Simulation summary

ZrMoGe (space group Pnma), (101) surface
functional: r2SCAN meta-GGA
work function φ: 3.67 eV

(21-34) Sc3AlO6 surface (space group R-3, rhombohedral)
functional: r2SCAN meta-GGA
semilocal electron affinity χ = E_vac − EC: 1.29 eV
surface ionization potential (semilocal DFT): 6.29 eV

Pd4AgGa (space group Cmmm, orthorhombic)
functional: r2SCAN meta-GGA
formation energy from the elements: -0.30 eV/atom

FeAm2SbO7 (space group Imma)
functional: r2SCAN+U
theoretical min. direct gap: 0.32 eV
theoretical E_gap with SO coupling: 0.22 eV

PbTiO3 (space group C2/c, monoclinic), substitutional N on the O site, on the 8f position with (x, y, z) = (0.1, 0.44, 0.92)
functional: r2SCAN with HSE06 band edges
number of singly occupied orbitals in the +3 charge state: 0.00
number of singly occupied orbitals in the +2 charge state: 1
number of singly occupied orbitals in the +1 charge state: 0.00
number of singly occupied orbitals in the -1 charge state: 0.00

fluorite-type SrCl2 (space group Fm-3m), -0.8% uniaxial strain along [110]
functional: rVV10
V/N: 28.3 A^3/atom
experimental value: unstrained SrCl2 (Fm-3m): volume = 28.30 Å³/atom (diffraction)

MgI2·2H2O (space group C2/m, monoclinic)
functional: r2SCAN+rVV10 shifted to the HSE06 gap
refractive index nb at 589 nm: 1.81
refractive index n for 589 nm light polarised at 38° to the c axis: 1.82
589 nm refractive index along an indicatrix axis inclined at 48° to a: 1.91

FeCo4Cu3 (space group Pmmm, orthorhombic)
functional: PET-OMat-S (machine-learned potential)
lowest optical phonon frequency at Γ (imaginary shown as negative): 134.2 1/cm

Mg2Cd3Se5 (space group R-3m, rhombohedral), shear strain of +5.4% between the [1-100] and [11-20] directions
functional: HSE06 hybrid DFT
lowest optical phonon frequency at Γ (imaginary shown as negative): 31.44 1/cm

Ca2AgAl7 (space group P-4m2, tetragonal)
functional: r2SCAN meta-GGA
average Bader volume of Ca: 14.9 Å³
average Bader volume of Ag: 27.5 Å³
average Bader volume of Al: 21.5 Å³

La2Pd2Se (space group R-3m, rhombohedral)
functional: r2SCAN+rVV10
optical absorption per unit volume of a small spherical particle in water between 400 and 700 nm: 13 μm²/μm³
optical absorption per unit volume of a small spherical particle in water between 700 and 1350 nm: 5.2 μm²/μm³

Lu3Ir2Ge3 (space group Cmcm, orthorhombic)
functional: r2SCAN meta-GGA
reflectance dip wavelength: 520 nm
reflectivity at the dip: 39 %

CoRh3Cu4Al8 (space group Imm2), +1.5% biaxial strain in the (001) plane, other dimensions held
functional: HSE06 hybrid DFT
theoretical band gap: 0.00 eV

Na3InI2Cl4 (space group P-1, triclinic), (001) in-plane biaxial strain of +3%
functional: GLLB-SC
theoretical band gap: 3.85 eV

Cs2RbTlCl4 (space group I4/mmm, tetragonal)
functional: DFT (PBEsol)
lowest optical phonon frequency at Γ (imaginary shown as negative): -52.92 1/cm

cubic Co3O4
functional: BEEF-vdW
elastic stiffness constant C33: 280 GPa
elastic stiffness constant C44: 92.5 GPa
elastic stiffness constant C66: 92.5 GPa

Sc2CoNiGa10 (space group P4/mmm, tetragonal), neutral Ga vacancy (next to 8 Ga and 4 Sc), pure-element reservoirs, 28-atom supercell
functional: DFT (PBEsol)
defect formation energy: 1.20 eV

VO2Te (space group C2/m, monoclinic)
functional: r2SCAN+U+rVV10
formation energy from the elements: -1.55 eV/atom

K4Na2TeO6 (space group P21/c, monoclinic)
functional: r2SCAN meta-GGA
root-mean-square displacement of potassium atoms along a at 298 K: 0.113 Å
r.m.s. amplitude of vibration of potassium parallel to the b axis at 298 K: 0.150 Å
rms displacement of K along c at 298 K: 0.112 Å
root-mean-square displacement of sodium atoms along a at 298 K: 0.148 Å
r.m.s. amplitude of vibration of sodium parallel to the b axis at 298 K: 0.134 Å
rms displacement of Na along c at 298 K: 0.158 Å

BaCaZn2Ge2 (space group P-3m1, trigonal)
functional: r2SCAN meta-GGA
bulk modulus B0: 50 GPa

Sc2InS (space group P63/mmc, hexagonal)
functional: SG4
formation energy from the elements: -1.23 eV/atom

Ag2SeO4(011) covered by MgAl2O4(110)
functional: r2SCAN+rVV10 with HSE06 band edges
VBM of the film relative to the substrate: -0.45 eV
CBM of the film relative to the substrate: 4.78 eV

FeNbF6 (space group P-1, triclinic)
functional: r2SCAN+U
Fe-projected ⟨ωph⟩: 210 1/cm
Nb-projected ⟨ωph⟩: 250 1/cm
F-projected ⟨ωph⟩: 272 1/cm

ZnSiP (space group C2/m, monoclinic)
functional: r2SCAN meta-GGA
density of states effective mass for electrons: 0.63 m_e
effective conduction band density of states (300 K): 1.3e+19 cm^-3
energy of the next conduction band above the lowest one: 0.23 eV
hole effective mass: 0.37 m_e
valence-band density-of-states effective mass: 0.57 m_e
300 K effective density of valence-band states NV: 1.1e+19 cm^-3

SnP3 (space group R-3m)
functional: HSE06+SOC
Seebeck coefficient along a at zero doping and T = 300 K: 4 uV/K
Seebeck coefficient along a at zero doping and T = 600 K: 7 uV/K
Seebeck coefficient along a at zero doping and T = 900 K: 10 uV/K
undoped c-axis Seebeck coefficient at 300 K: 1 uV/K
undoped c-axis Seebeck coefficient at 600 K: 3 uV/K
undoped c-axis Seebeck coefficient at 900 K: 4 uV/K

(001) WPt3 surface (space group Pmmn, orthorhombic), 9.7 Å thick layer
functional: HSE06 hybrid DFT
density of electronic states g(E) within roughly 0.2 eV on either side of the Fermi level: 0.470 states/eV per atom

LaPt2Au2 (space group Immm, orthorhombic)
functional: r2SCAN meta-GGA
formation energy from the elements: -0.64 eV/atom

In2Ga3 (space group Fdd2, orthorhombic)
functional: r2SCAN meta-GGA
ε′(633 nm): -41
imaginary relative permittivity (2nk) at 633 nm: 28

(210) HgCd3Te4 surface (space group P-43m, cubic), top layer Hg (out of HgCd), then a half layer of Te, a half layer of Cd and 2 Te, from the bulk band edges
functional: r2SCAN+rVV10
surface ionisation energy: 5.17 eV

BaAg2SnSe4 (space group I222, orthorhombic)
functional: r2SCAN+rVV10
Bader partial charge averaged over Ag sites: 0.28 e
Bader partial charge averaged over Ba sites: 1.50 e
Bader partial charge averaged over Sn sites: 1.28 e
Bader partial charge averaged over Se sites: -0.84 e

SiGe4C (space group P3m1, trigonal), at a pressure of 4.5 GPa
functional: DFT (PBEsol)
V/N: 17.8 A^3/atom

6H-SiC(0001)–Pd2Ga interface
functional: r2SCAN with HSE06 band edges
remark: this method failed its lab check
electron barrier height: 1.25 eV
hole barrier height: 1.65 eV